First-principles data

r2SCAN meta-GGA run on PtRu2Nb (No. 123) finished: lattice constant a = 3.920 Å, lattice constant c = 3.852 Å, density = 13.75 g/cm³, mean distance to the nearest neighbour = 2.748 Å
PBE+D3 run on anti-NiAs-type CrH finished: lattice constant a = 2.645 Å, lattice constant c = 4.301 Å [experimental value: a = 2.719, c = 4.433 Å (powder, 8 K, neutron diffraction)]
r2SCAN meta-GGA run on ordered Rb0.5K0.5HCl2 (No. 97) finished: lattice constant a = 7.021 Å, lattice constant c = 8.107 Å, density = 2.230 g/cm³, mean distance to the nearest neighbour = 2.001 Å
r2SCAN meta-GGA run on VZr6Te2 (No. 189), Br replacing Te, 16.7% Br doping finished: lattice constant a = 7.780 Å, lattice constant c = 3.693 Å, mean distance from the doped site to its 9 nearest neighbours = 3.007 Å, change in volume per atom = -0.863 %
r2SCAN+rVV10 run on MnS6F2 (No. 12) finished: lattice constant a = 8.937 Å, lattice constant b = 10.46 Å, lattice constant c = 3.545 Å, density = 2.858 g/cm³, mean distance to the nearest neighbour = 2.088 Å, β of the conventional cell = 90.33 °
r2SCAN meta-GGA run on Ru4RhNi (P3m1) finished: lattice constant a = 2.683 Å, lattice constant c = 12.63 Å, density = 11.94 g/cm³, mean distance to the nearest neighbour = 2.586 Å, shortest distance from Rh to its first shell of neighbours = 2.645 Å, longest distance from Rh to its first shell of neighbours = 2.698 Å
r2SCAN meta-GGA run on ordered Ti1.5Hf1.5V (No. 71), at 8 GPa finished: lattice constant a = 3.254 Å, lattice constant b = 4.516 Å, lattice constant c = 18.41 Å, density = 9.587 g/cm³, mean distance to the nearest neighbour = 2.661 Å, shortest distance from Ti to its first shell of neighbours = 2.575 Å
r2SCAN meta-GGA run on Cu4Zr6TiSc (No. 107) finished: lattice constant a = 4.483 Å, lattice constant c = 22.35 Å, density = 6.611 g/cm³, mean distance to the nearest neighbour = 2.813 Å, shortest distance from Sc to its first shell of neighbours = 2.706 Å, longest distance from Sc to its first shell of neighbours = 2.706 Å